Laboratory data

formula	unit cell volume (experimental) [Å³]
C3H3O (C2/m, Z = 8, 293 K, diffraction)	515
Ar (fcc, Fm-3m, 4 atoms per cell, higher-temperature entry of two)	164
C9H4N2SeTe (P-1, 34 atoms per cell, 296 K, diffraction)	464
Te2SO7 (Pmn21, Z = 2, diffraction)	287
Sc3InN (Pm-3m, Z = 1, powder)	88
Ba4NaRu3O12 (P63mc, 40 atoms per cell, diffraction)	560
Na3VSi4H2O12 (P-1, 44 atoms per cell, diffraction)	526
Yb(FeSb3)4 (Im-3, Z = 2, polycrystal, powder X-ray diffraction)	768
Li2Ca (P63/mmc, 12 atoms per cell, powder X-ray diffraction)	350
SnTe (cubic, Fm-3m, 8 atoms per cell, 298 K)	253
MnF2 (P42/mnm, 6 atoms per cell, diffraction)	79
NbNi3 (Pmmn, 8 atoms per cell, diffraction)	99